Si2ON2 (Cmc21): theory against experiment

Poisson's ratio
- calculated, LAK: 0.225
- calculated, HSE06: 0.215
- calculated, vdW-DF-cx: 0.175
- calculated, B3LYP: 0.226
- calculated, BLYP: 0.223
- calculated, rVV10: 0.191
- calculated, PBE: 0.211
- calculated, r2SCAN: 0.2
- calculated, LDA: 0.205
- calculated, PBEsol: 0.203
- calculated, optB86b-vdW: 0.179
- calculated, r²SCAN+rVV10: 0.185
- calculated, PBE0: 0.214
- calculated, HSE06+D3: 0.177
- expt.: 0.2 (ceramic, extrapolated to zero porosity, MgO additive, ultrasonic phase comparison)

Volume
- calculated, rVV10: 12.12 Å³/atom
- calculated, PBEsol+D3: 11.67 Å³/atom
- calculated, optB86b-vdW: 11.96 Å³/atom
- calculated, PBE: 12.18 Å³/atom
- calculated, PBEsol: 11.99 Å³/atom
- calculated, vdW-DF3-opt2: 11.95 Å³/atom
- calculated, HSEsol: 11.76 Å³/atom
- calculated, PET-OMat-S (machine-learned potential): 12.16 Å³/atom
- calculated, CHGNet 0.3.0 (machine-learned potential): 12.17 Å³/atom
- calculated, vdW-DF-cx: 11.93 Å³/atom
- calculated, PBE0: 11.89 Å³/atom
- calculated, rev-vdW-DF2: 11.98 Å³/atom
- calculated, r2SCAN: 11.87 Å³/atom
- calculated, MACE-MPA-0+D3(BJ) (machine-learned potential): 11.9 Å³/atom
- expt.: 11.81 Å³/atom (diffraction)
- expt.: 11.82 Å³/atom (diffraction)

Formation energy
- calculated, PW91: -1.676 eV/atom
- calculated, LDA: -1.965 eV/atom
- calculated, r²SCAN0: -1.897 eV/atom
- calculated, PBE: -1.607 eV/atom
- calculated, revPBE+D3: -1.598 eV/atom
- calculated, PBEsol: -1.732 eV/atom
- calculated, SevenNet-0 (machine-learned potential): -1.688 eV/atom
- calculated, HSEsol: -1.837 eV/atom
- calculated, vdW-DF2: -1.608 eV/atom
- calculated, HSE06: -1.738 eV/atom
- calculated, revPBE: -1.464 eV/atom
- calculated, MACE-MPA-0+D3(BJ) (machine-learned potential): -1.806 eV/atom
- calculated, vdW-DF-cx: -1.713 eV/atom
- calculated, PBE0: -1.741 eV/atom
- expt.: -888 kJ/mol, or -1.84 eV/atom (formation enthalpy, powder, 298.15 K, Knudsen-cell mass spectrometry)
- expt.: -925 kJ/mol, or -1.917 eV/atom (formation enthalpy, sinoite, 298.15 K)

Static dielectric constant
- calculated, HSE06: 5.9
- calculated, PBEsol: 6.234
- calculated, PBE: 6.237
- calculated, r2SCAN: 5.937
- calculated, r²SCAN+rVV10: 5.9
- calculated, LDA: 6.188
- expt.: 6.17 (dielectric measurement at 1 MHz)
- expt.: 6.1 (ceramic, sintered with lithium oxide additive)
- expt.: 4.8 (ceramic, at 10 GHz)

Entropy at 300 K
- calculated, PET-OMAD-S (machine-learned potential): 54.8 J/(K mol Si2N2O)
- calculated, r2SCAN: 50.8 J/(K mol Si2N2O)
- calculated, PBEsol: 53.95 J/(K mol Si2N2O)
- expt.: 44.26 J/(mol K) (standard entropy, sinoite, 298.15 K)
- expt.: 45.35 J/(mol K) (standard entropy, sinoite, 298.15 K)

Young's modulus
- calculated, PBEsol: 223 GPa
- calculated, vdW-DF3-opt2: 218 GPa
- calculated, revTPSS: 226 GPa
- calculated, PBE: 227 GPa
- calculated, HSEsol: 245 GPa
- calculated, LDA: 227 GPa
- calculated, r2SCAN: 244 GPa
- calculated, HSE06: 247 GPa
- calculated, vdW-DF2: 229 GPa
- calculated, vdW-DF-cx: 215 GPa
- calculated, MACE-MPA-0 (machine-learned potential): 225.3 GPa
- calculated, PBE0: 248 GPa
- calculated, r²SCAN+D3: 240 GPa
- calculated, RPBE: 227 GPa
- expt.: 220 GPa (ceramic, hot-pressed)
- expt.: 230 GPa (ceramic, extrapolated to zero porosity, MgO additive, ultrasonic phase comparison)
- expt.: 222 GPa (ceramic, hot pressed with 5 wt% MgO, 99% dense)
- expt.: 216.5 GPa (polycrystal, 100% dense, ultrasonic pulse-echo overlap and resonance)